Computed values

Compound, Space group, Case, Theory, Remark, Result, experimental value
Ba2YReO6, #225, -, "r2SCAN+DMFT at 600 K, paramagnetic, with an assumed rate for phonons", -, DMFT resistivity at 600 K 2014 micro-ohm cm; DMFT Seebeck coefficient at 600 K 22.2 μV K⁻¹, -
Zn2Sn2AsP3, C2, -, HSE06 + SOC, -, S_undoped(900 K) -389 μV K⁻¹, -
alpha-PbO2-type GeO2, -, "(001) in-plane biaxial strain of +1.5%, no out-of-plane cell relaxation", DFT-r2SCAN, -, lowest ω_opt(Γ) (< 0 if imaginary) 189.2 cm-1; average ε∞ 4.229; zero-frequency electronic refractive index (directional average) 2.056, "unstrained GeO2 (P42/mnm): electronic permittivity 4.1 (in the basal plane); unstrained GeO2 (quartz, P3121): refractive index 1.735"
α-quartz SiO2, P3221, Ga on Si's site next to interstitial Cu, DFT-HSE06, -, trap level Et − Ev (0/1+) 2.72 eV; donor ionization energy (0/1+) 5.06 eV, -
Li2Pb3Se4, #12, -, DFT-HSE06, -, calculated Eg (direct) 1.54 eV; calculated E_gap with SO coupling 1.09 eV; calculated smallest direct gap including spin–orbit coupling (SOC) 1.11 eV, -
Cd3ZnTe4, #121, Li_Zn center, DD-RSH-CAM, further charges may be stable, trap level Et − Ev (1-/1+) 0.08 eV; trap depth Ec − Et (1-/1+) 2.04 eV, -
Hf3TiS8, #166, -, WC, doubtful: it includes the strain energy of another functional's geometry, ΔHf -1.53 eV/atom, -
FeAl2S4, I-42m, -, DFT-r2SCAN, -, hull distance 0.0 meV/atom; atomization energy per atom 4.43 eV/atom; density 2.70 g/cm³, -